HSE06 run on tetragonal Ag2LaO4 (I41/a), +1.5% biaxial strain in the (001) plane finished: calculated E_gap = 0.00 eV
r2SCAN+U run on cubic PuScRa2O6 (Fm-3m) finished: occupation n_2p per O atom = 5.0, centroid of the occupied O 2p PDOS (E_VBM = 0) = -1.97 eV
revPBE+D3 run on tetragonal Ga3Fe (P42/mnm) finished: E_f = -0.26 eV per atom [observed: formation enthalpy = -99.2 kJ/mol (powder, 298 K, direct synthesis calorimetry)]
r2SCAN run on orthorhombic RuTmGe (Pnma) finished: L* value = 74, CIE a* = 0.00, CIELAB b* = 2, C*ab = 2
HSE06 run on zinc-blende InP (F-43m), V(P)-O(P) pair (remark: the host may rearrange around O_P–v_P(+2)) finished: binding energy of the complex (positive = bound) for EF at the VBM = -0.37 eV, binding energy of the complex (positive = bound) for EF at midgap = 0.20 eV
r2SCAN+rVV10 run on tetragonal BaZrN2 (001) covered by cubic TiN (100), fit 2 (remark: this method failed a lab check: work of separation) finished: work per unit area to separate the interface into two free surfaces = 0.625 J/m²
HSE06 run on double perovskite ReBa2LiO6 finished: calculated direct band gap = 3.30 eV
r2SCAN+rVV10 run on triclinic C15H9F5N2O2SSe (P-1) finished: E_f = -0.29 eV per atom
r2SCAN+rVV10 run on C4H12Cl4FeN (Pma2) finished: formation energy relative to the convex hull = 70 meV/atom, cohesive energy per atom = 3.81 eV per atom, density ρ = 1.65 g cm⁻³
LDA run on cubic Mg2GeO4 (Fd-3m), point defect Cu(Ge), 25% Cu (remark: doubtful: the moment doesn't fit the electron count, so bands are partly filled on this k-mesh) finished: net μ_spin per cell = 2.089 μ_B, largest on-site spin moment = 0.732 μ_B
r2SCAN run on orthorhombic ZnGeN2 (010) surface (Pmc21) finished: surface formation energy = 1.25 J/m²
Boltzmann equation in r2SCAN+U run on monoclinic W3O8 (P21), temperature: 300 finished: average phonon linewidth-to-frequency ratio at 300 K from the Boltzmann transport equation with r2SCAN+U = 6.72 %, coherence fraction κC/κL at 300 K (r2SCAN+U, BTE) = 72.10 %
PBEsol run on tetragonal RuPdSrGe2 (I-4m2) (remark: without LO-TO splitting) finished: highest Γ-point phonon frequency = 253 cm-1
HSE06 run on θ-Al2O3 (C2/m), V(Al)-Mg(Al) pair (remark: Mg_Al–v_Al(-4) may not be converged; Mg_Al–v_Al can rearrange into a lower defect; shallow levels aren't counted) finished: lowest charge at which the defect is stable = -4 e
r2SCAN run on Ce2O2(CN2) (P63/mmc) finished: electron effective mass = 6.50 m_0
PET-OMat-S (machine-learned potential) run on orthorhombic Sn8CuIn (C222) finished: average volume per atom = 26.8 A^3/atom
r2SCAN+SOC run on WTe3Se8 (R-3m) (remark: doubtful: it includes the strain energy of another functional's geometry) finished: formation energy referenced to the R-3m phases of TeSe2 and WSe2 = 16.65 meV/atom
r2SCAN run on NiGaAl (Pnma) finished: L* value = 74, CIE a* = 2, CIELAB b* = 6, C*ab = 6
HSE06 run on cubic Gd2C3O9 (I213) finished: calculated direct band gap = 7.59 eV
r2SCAN run on tetragonal Al8CuY2 (P4/mmm) finished: occupation n_4d per Y atom = 2.7, occupied Y 4d band center relative to the Fermi level = -2.64 eV, occupation n_3d per Cu atom = 9.7, occupied Cu 3d band center relative to the Fermi level = -4.62 eV, occupation n_3p per Al atom = 2.1, occupied Al 3p band center relative to the Fermi level = -3.52 eV
r2SCAN run on Ba4N12Te (R-3) finished: R(450 nm) = 13 %, R(550 nm) = 23 %, R(633 nm) = 29 %, R(650 nm) = 29 %
r2SCAN run on tetragonal Al4Ni15Mg (P4/mmm) finished: free-carrier plasma frequency = 3.90 eV, rms band velocity at the Fermi level = 3.62 ×10⁵ m/s, figure of merit ρ0λ = 13.1 ×10⁻¹⁶ Ω m², lowest free-carrier plasma energy = 3.36 eV, max. plasma freq. = 4.14 eV, figure of merit ρλ along the optimal transport axis = 11.5 ×10⁻¹⁶ Ω m²
r2SCAN+SOC run on cubic CoFe4Ta (F-43m) finished: orbital magnetic moment of tantalum with spins along the a axis = -0.053 μ_B, orbital magnetic moment of iron with spins along the a axis = 0.067 μ_B, orbital magnetic moment of cobalt with spins along the a axis = 0.186 μ_B
LDA run on rhombohedral InH3 (R-3c), at 10 GPa finished: electronic density of states near the Fermi level (within about 0.2 eV) = 0.060 states/eV per atom